Computed values

T2-Mo5SiB2; r²SCAN; energy above hull (E_hull): 3 meV per atom; cohesive energy E_c: 6.07 eV per atom; N(E_F): 0.57 per eV per atom; bare linear specific-heat coefficient γ_b: 10.72 mJ/(mol K²); mass per unit volume: 8.74 g/cm3; vs measured: Sommerfeld coefficient 16.96 mJ/(mol K²) (from the heat capacity), density 8.81 g/cm³ (T2)
TiV6Al in Amm2, No. 38; r²SCAN; energy above hull (E_hull): 11 meV per atom; cohesive energy E_c: 4.67 eV per atom; N(E_F): 0.73 per eV per atom; bare linear specific-heat coefficient γ_b: 13.84 mJ/(mol K²); mass per unit volume: 5.43 g/cm3
La3YCu4 in P4/mmm; r²SCAN; energy above hull (E_hull): 49 meV per atom; cohesive energy E_c: 4.07 eV per atom; N(E_F): 0.69 per eV per atom; bare linear specific-heat coefficient γ_b: 13.12 mJ/(mol K²); mass per unit volume: 6.77 g/cm3
Ta3Nb5 in P4/mmm; r²SCAN; energy above hull (E_hull): 7 meV per atom; cohesive energy E_c: 7.00 eV per atom; N(E_F): 1.40 per eV per atom; bare linear specific-heat coefficient γ_b: 26.32 mJ/(mol K²); mass per unit volume: 11.59 g/cm3; SOC-corrected formation energy: 0.000 eV per atom